DFT results

* In2VF6 (P21/c, #14): HSE06 max. abs. magnetic moment per V atom (within atomic spheres) 1.52 Bohr magnetons, max. abs. magnetic moment per In atom (within atomic spheres) 0.11 Bohr magnetons
* Ba4Mn3O10 (Cmce, #64): HSE06 max. abs. magnetic moment per Mn atom (within atomic spheres) 2.58 Bohr magnetons [experiment: ordered moment = 2.23 μB (orthorhombic, zigzag chains of face-sharing trimers, powder, for Mn, neutron diffraction)]
* Y6Cu11O24 (P-1, #2): HSE06 max. abs. magnetic moment per Cu atom (within atomic spheres) 0.70 Bohr magnetons
* CsRb2MnO4 (I-42m): HSE06 max. abs. magnetic moment per Mn atom (within atomic spheres) 1.59 Bohr magnetons
* TlCu2Br8 (P-1, #2): HSE06 max. abs. magnetic moment per Cu atom (within atomic spheres) 0.49 Bohr magnetons, max. abs. magnetic moment per Br atom (within atomic spheres) 0.13 Bohr magnetons
* Cs3RbMn2Br8 (P-3m1, #164): HSE06 max. abs. magnetic moment per Mn atom (within atomic spheres) 4.38 Bohr magnetons
* CdCl2-type nickel iodide: HSE06 max. abs. magnetic moment per Ni atom (within atomic spheres) 1.54 Bohr magnetons, max. abs. magnetic moment per I atom (within atomic spheres) 0.15 Bohr magnetons [experiment: ordered moment = 1.6 μB (for Ni, at 4.2 K)]
* K2CdFeCl6 (P-1, #2): HSE06 max. abs. magnetic moment per Fe atom (within atomic spheres) 3.59 Bohr magnetons